DFT results

Fm-3m KCl(100) on Pa-3 ZnSe2(100); r2SCAN+rVV10; work of separation: 0.258 J/m²; shortest distance across: 3.28 Å; interface dipole: -0.547 eV
Rh2ZrAl [I4/mmm]; r2SCAN; interband ε2 (0.5 eV): 15; interband ε2 (0.75 eV): 14; interband ε2 (1 eV): 18; interband ε2 (1.25 eV): 18; interband ε2 (1.5 eV): 18; interband ε2 (2 eV): 20
Na<sub>4</sub>S<sub>8</sub>Sc<sub>3</sub>U [R-3m, #166]; r2SCAN; plasma frequency: 0.59 eV; rms Fermi velocity: 1.93 ×10⁵ m/s; resistivity times mean free path: 284 ×10⁻¹⁶ Ω m²; lowest plasma frequency: 0.37 eV; highest plasma frequency: 0.67 eV; resistivity times mean free path along best axis: 221 ×10⁻¹⁶ Ω m²
BaTa<sub>2</sub>O<sub>6</sub> (barium metatantalate) [Pbam, #55]; N12; bulk modulus: 136 GPa
Cs<sub>2</sub>CuTe<sub>4</sub>V [Fddd, #70]; r2SCAN+rVV10; net magnetic moment: 0.00 μB/atom
SrNb<sub>2</sub>O<sub>6</sub> (strontium metaniobate) [C2/m, #12]; r2SCAN; calculated band gap: 4.12 eV; vs experiment: SrNb2O6 (P21/c): band gap = 4.18 eV (powder, UV-vis diffuse reflectance absorption edge)
FePt<sub>2</sub>Ta [I4/mmm, #139], spins parallel; PBEsol; density of states within about 0.4 eV of the Fermi level: 0.599 states/eV per atom; spin polarisation near the Fermi level: -47.09 %; largest spin moment on one atom: 2.296 μB
Pd7Pt5 [C2/m]; r2SCAN; interband ε2 (3 eV): 9.3; interband ε2 (5 eV): 4.5
Ag<sub>2</sub>Cl<sub>2</sub>HgO [Cmc2<sub>1</sub>, #36]; r2SCAN; energy above hull: 34 meV/atom; cohesive energy: 2.47 eV/atom; density: 6.23 g/cm³; formation energy with spin-orbit coupling: -0.527 eV/atom
AgZnGaS3 [Cm]; AMSET without the carriers' screening of phonons (r2SCAN's bands fitted to HSE06's, with spin-orbit coupling); share of polar phonons in the pure crystal's scattering of electrons at 600 K: 95 %; ratio of the best axis's peak power factor with electrons at 600 K by AMSET to the worst axis's at that doping: 1.6; peak power factor with electrons at 600 K by AMSET along the best axis: 4.9 μW/(cm K²); conductivity with 10¹⁹ electrons per cm³ at 600 K by AMSET: 100 S/cm; mobility with 10¹⁹ electrons per cm³ at 600 K by AMSET: 63 cm²/(V s)
YWB4 [Pbam]; r2SCAN; compliances at 0 K (S11): 2.15 1/TPa; compliances at 0 K (S22): 2.19 1/TPa; compliances at 0 K (S33): 2.49 1/TPa; compliances at 0 K (S12): -0.29 1/TPa; compliances at 0 K (S13): -0.41 1/TPa; compliances at 0 K (S23): -0.47 1/TPa
BaDyIO<sub>6</sub> [P312, #149]; r2SCAN; field gradient Vzz (O): 14.1 ×10²¹ V/m²; field gradient's asymmetry (O): 0.12; quadrupole coupling size (O): 8.73 MHz; highest NQR line (O): 2.61 MHz
GePt<sub>3</sub> [Pm-3m, #221], on the lattice of Ni3Ge; PET-OMat-S (machine-learned potential); lowest optical phonon at the zone centre (negative if imaginary): 174.2 cm⁻¹
Ga<sub>2</sub>PdRh<sub>4</sub>Sc [P4/mmm, #123]; r2SCAN; Curie temperature: 151 K; mean field temperature: 189 K; Curie Weiss temperature: 186 K; magnon bandwidth: 568 meV
Ba2In7 [P-3m1]; r2SCAN; net magnetic moment: 0.00 μB/atom
CsY(SO4)2 [P-3]; r2SCAN shifted to the HSE06 gap; refractive index at 589 nm (across c): 1.56; refractive index at 589 nm (along c): 1.57
YAl3S6 [I41/amd]; r2SCAN+rVV10; density: 2.96 g/cm³; energy above competing phases: 110 meV/atom; cohesive energy: 4.85 eV/atom
Al<sub>5</sub>RhY [P4/mmm, #123]; r2SCAN+rVV10; density of states within about 0.2 eV of the Fermi level: 0.250 states/eV per atom
COZr<sub>4</sub> [Pnc2, #30]; r2SCAN; formation energy: -1.31 eV/atom
BiRh<sub>2</sub>Sn [P2<sub>1</sub>/c, #14]; r2SCAN; mean Bader charge (Rh): -0.56 e; mean Bader charge (Sn): 0.66 e; mean Bader charge (Bi): 0.45 e
CGeSi<sub>6</sub> [Amm2, #38], +0.75% uniaxial strain along [001]; PET-MAD-S 1.6 (machine-learned potential); energy relative to the unstrained cell: 0.416 meV/atom; uniaxial stress, positive in tension: 0.991 GPa
Al<sub>2</sub>Sc [P6/mmm, #191]; PBEsol; density of states within about 0.2 eV of the Fermi level: 0.373 states/eV per atom; mean Fermi velocity: 5.669 10⁵ m/s; Drude plasma energy (mean over directions): 4.519 eV; Drude plasma energy (in the basal plane): 3.632 eV; Drude plasma energy (along c): 5.905 eV; resistivity times mean free path, ρλ (mean over directions): 15.98 10⁻¹⁶ Ω m²
In6GaSn2 [P-3m1]; r2SCAN; formation energy: 0.11 eV/atom
Fe<sub>9</sub>Mn<sub>3</sub>NiPt<sub>2</sub> [Cm, #8]; PBEsol+DMFT; largest lasting moment of a d shell in the paramagnet: 1.692 μB; largest instantaneous moment of a d shell: 2.526 μB; mass enhancement of the quasiparticles: 3.037
Cl<sub>8</sub>IrNa<sub>2</sub>Tl [P2/m, #10]; r2SCAN+rVV10; field gradient Vzz (Na): 0.97 ×10²¹ V/m²; field gradient's asymmetry (Na): 0.60; quadrupole coupling size (Na): 2.45 MHz; highest NQR line (Na): 1.30 MHz; field gradient Vzz (Tl): 28.2 ×10²¹ V/m²; field gradient's asymmetry (Tl): 0.85
CsFeSbF6 [P1]; r2SCAN+U; electron density of states mass: 4.2 m_e; effective density of conduction states at 300 K: 2.1e+20 per cm³; distance to the next conduction band of its spin: 0.19 eV; distance to the conduction bottom of the other spin: 0.11 eV; hole density of states mass: 24 m_e; effective density of valence states at 300 K: 3e+21 per cm³
Ga<sub>2</sub>MgO<sub>6</sub>Te [C2/c, #15], electrons in the conduction band; r2SCAN with spin–orbit coupling; Seebeck coefficient at 300 K (doping 1e+18 per cm³): -541 μV/K; Seebeck coefficient at 300 K (doping 1e+19 per cm³): -343 μV/K; Seebeck coefficient at 300 K (doping 1e+20 per cm³): -156 μV/K; Seebeck coefficient at 300 K (doping 1e+21 per cm³): -40 μV/K
AgF<sub>6</sub>GaSr [P-31c, #163]; r2SCAN; energy above hull: 68 meV/atom; cohesive energy: 4.35 eV/atom; density: 4.81 g/cm³
Gd3In5 [Cmcm]; r2SCAN; mean Bader basin volume (Gd): 20.7 Å³; mean Bader basin volume (In): 29.7 Å³
Ni<sub>2</sub>ScSn<sub>2</sub>Ti [R3m, #160]; r2SCAN; quadrupole coupling size (Ti): 2.28 MHz; highest NQR line (Ti): 0.488 MHz
BCo<sub>2</sub>GeLa [I4mm, #107]; PBEsol; lowest optical phonon at the zone centre (negative if imaginary): 130.3 cm⁻¹; resistivity from phonons at 300 K (in the basal plane): 47.34 μΩ cm; resistivity from phonons at 300 K (along c): 15.28 μΩ cm; electron-phonon coupling constant λ: 0.290; electrons' mean free path at 300 K: 5.753 nm
LaNi<sub>3</sub> [R-3m, #166], neutral lanthanum vacancy defect (VLa), site 6c at 0 0 0.14, La-rich; r2SCAN; unrelaxed formation energy: 2.55 eV; change of net moment: 2.7 μB